Simulation summary

trigonal Ga2AlP3 (P3m1, trigonal), biaxially strained by +2.4% in the (0001) plane, cell otherwise fixed / PBE0@PBE / computed energy gap: 2.78 eV
β1-K2ThF6 / HSE06 / computed energy gap: 8.99 eV
orthorhombic ordered Mg0.5Zn0.5O (Pmn21, orthorhombic), (001) plane strained biaxially by +0.5% / HSE06@PBE / computed energy gap: 3.51 eV; vs measured: Mg0.5Zn0.5O (alloy): band gap = 4.5 eV (film)
orthorhombic yttrium oxide chloride (Pmmn, orthorhombic) / r²SCAN+D4 / computed energy gap: 5.57 eV
tetragonal ordered AlAs0.25P0.75 (I-42m, tetragonal) / HSEsol / computed energy gap: 1.97 eV
tetragonal BGaP2 (P-4m2, tetragonal) / HSE06@PBE / computed energy gap: 1.07 eV
rutile-type magnesium dihydride, uniaxial strain ε = +1% along [110] / PBE0 / computed energy gap: 5.55 eV
orthorhombic boron nitride (Fmm2, orthorhombic), (010) plane strained biaxially by +1.5% / HSE06@PBE / computed energy gap: 4.53 eV; vs measured: unstrained BN (phase not stated): band gap = 6.4 eV (300 K, indirect)
tetragonal Nb3VB4O16 (P-4m2, tetragonal) / HSE06 / computed energy gap: 2.48 eV
hexagonal Sc2O2Se (P63/mmc, hexagonal) / HSE06 / computed energy gap: 2.17 eV
monoclinic RbMnS2 (C2/c, monoclinic) / HSE06 / computed energy gap: 1.31 eV
orthorhombic BaFe2OS2 (Pmmn, orthorhombic) / HSE06 / computed energy gap: 2.89 eV
tetragonal magnesium carbodiimide (I-42d, tetragonal) / evGW0 / computed energy gap: 6.00 eV
orthorhombic LiHCO2·H2O (Amm2, orthorhombic) / HSE06 / computed energy gap: 6.50 eV
KSrGeP2 (Fmmm) / r2SCAN / computed energy gap: 0.46 eV
tetragonal LiAgO (I4/mmm, tetragonal), input structure in space group I4/mmm / PBEsol / computed energy gap: 1.10 eV
tetragonal Cs4SiTe4 (I-42m, tetragonal) / PBE / computed energy gap: 1.88 eV
rhombohedral Na3(SeO3)F (R3m, rhombohedral) / HSE06 / computed energy gap: 5.55 eV
trigonal MgGe(BO3)2 (P-31c, trigonal) / HSE06 / computed energy gap: 5.97 eV
AlBNP (P-6m2), +2% uniaxial strain along [11-20] / PBE0@PBE / computed energy gap: 1.00 eV
cubic Au3VTe4 (P-43m, cubic) / r2SCAN / computed energy gap: 0.65 eV
monoclinic Ge4S2TeSe (Pm, monoclinic), 1/1 SL / LDA / computed energy gap: 0.76 eV
Nb5MoC3P3 (P3m1) / PBEsol / computed energy gap: 0.00 eV
CsBrF6 (R-3) / r²SCAN+rVV10 / computed energy gap: 4.30 eV
NaGaO2 (R-3m) / HSE06 / computed energy gap: 5.01 eV
rhombohedral Li4MgSb2 (R-3m, rhombohedral) / r2SCAN / computed energy gap: 0.44 eV
rhombohedral ordered Ga0.5Al0.5N (R3m, rhombohedral), uniaxial ε_[1-100] = +1%, ε_⊥ = 0 / PBE+D3(BJ) / computed energy gap: 2.60 eV
BeSiAs2 (Pmc21) / r²SCANh / computed energy gap: 1.34 eV
monoclinic Rb2ThO3 (C2/m, monoclinic) / HSE06 / computed energy gap: 4.76 eV
hexagonal dilithium peroxide, at p = 6 GPa / PW91 / computed energy gap: 2.32 eV; vs measured: LiO (P63/mmc) at ambient pressure: optical gap = 3.0 eV (powder, 295 K, UV/Vis diffuse reflectance)
molybdomenite (lead(II) selenite) / HSE06 / computed energy gap: 4.06 eV; vs measured: band gap = 3.17 eV
rhombohedral gadolinium(II) chloride (R3m, rhombohedral) / HSE06+D3 / computed energy gap: 1.18 eV